First-principles data

[r2SCAN meta-GGA] Ti5Co2 (space group C2/c), +1% uniaxial strain along [010]: mean atomic volume = 15.3 Å³/atom
[r2SCAN meta-GGA] Eu(SO4)Cl (space group P21/c): occupation n_3p per Cl atom = 5.4, EF-referenced center of mass of the occupied Cl 3p partial DOS = -1.54 eV, occupation n_2p per O atom = 4.8, EF-referenced center of mass of the occupied O 2p partial DOS = -3.42 eV
[r2SCAN meta-GGA] Sr2AgGe2Si (space group Fmmm): L* value = 72, colour parameter a* = -2, CIELAB b* (+ yellow, − blue) = -3, C* (CIELAB color) = 4
[GGA-PBEsol] Nb₇Cu (space group P4/mmm), constrained to the Nb₇Au lattice (remark: doubtful: the average over energy may be far from the value at the Fermi level itself, and can even change the other way): D(E) averaged from about 0.2 eV below to about 0.2 eV above EF = 1.016 states/eV per atom
[r2SCAN meta-GGA] ZnIn₁₄Ga (space group Cmmm): optical absorption per unit volume of a small spherical particle in water between 400 and 700 nm = 3.3 μm²/μm³, optical absorption per unit volume of a small spherical particle in water between 700 and 1350 nm = 1.0 μm²/μm³
[r2SCAN meta-GGA] Sr2Ag5Zn5 (space group Pmmm): real dielectric function ε1(633 nm) = -15, imaginary part of the relative permittivity at 633 nm = 9.7
[r2SCAN+rVV10] C₂₈H₃₂NiP₂S₂ (space group P-1): convex hull distance ΔE_hull = 132 meV atom⁻¹, E_coh = 4.81 eV atom⁻¹, volumetric mass density = 1.45 g cm⁻³
[r2SCAN with HSE06 band edges] β-SnB₄O₇, Ge atom occupying a B lattice site, on the 4b lattice site at 0.12, 0.67, 0.45 (remark: further charges may be stable): spectral width of the emission at T = 300 K (h⁺ capture, initial q = -1) = 0.70 eV
[GGA-PBEsol] rock salt GaN, -1.5% (110) biaxial strain: computed direct band gap = 3.016 eV [expt.: unstrained GaN (P63mc): band gap = 3.34 eV]
[r2SCAN meta-GGA] ZrPd₃Si₃ (space group Cmcm): second-order elastic constant C44 = 58.6 GPa, second-order elastic constant C55 = 85.2 GPa, second-order elastic constant C66 = 86.5 GPa
[PBE0] fluorite CaF₂, calcium divacancy (remark: the host may rearrange around v_Ca–v_Ca(0); the host may rearrange around v_Ca(0)): binding energy of the complex (positive if bound) for (V_{Ca}-V_{Ca})× formed from V_{Ca}× + V_{Ca}× = 1.32 eV
[MS-B86bl] Cs₂LiCoF₆ (space group P-3m1): total magnetic moment per atom = 0.40 μB/atom
[r2SCAN meta-GGA] Ta₂Nb₂C₃ (space group C2/m): mean atoms-in-molecules (AIM) basin volume for Ta = 12.7 Å³, mean atoms-in-molecules (AIM) basin volume for Nb = 14.0 Å³, mean atoms-in-molecules (AIM) basin volume for C = 11.3 Å³
[r2SCAN+rVV10 shifted to the HSE06 gap] LuSCl (space group Pmmn): threshold energy for direct absorption of 1 per micrometer = 4.62 eV, computed absorption onset energy minus bandgap = 0.76 eV, threshold energy for direct absorption of 10 per micrometer = 4.68 eV, linear absorption coefficient (direct transitions, 589 nm) = 0.00 per μm, photovoltaic efficiency limit of a 0.5 μm film from direct optical transitions = 0.0 %
[r2SCAN+rVV10] Zr₃NbTe₈ (space group R-3m): average imaginary part of the interband relative permittivity (800–2500 nm) = 13
[r2SCAN+U] NaCrF₄ (space group P2₁/c): convex hull distance ΔE_hull = 10 meV atom⁻¹, volumetric mass density = 3.36 g cm⁻³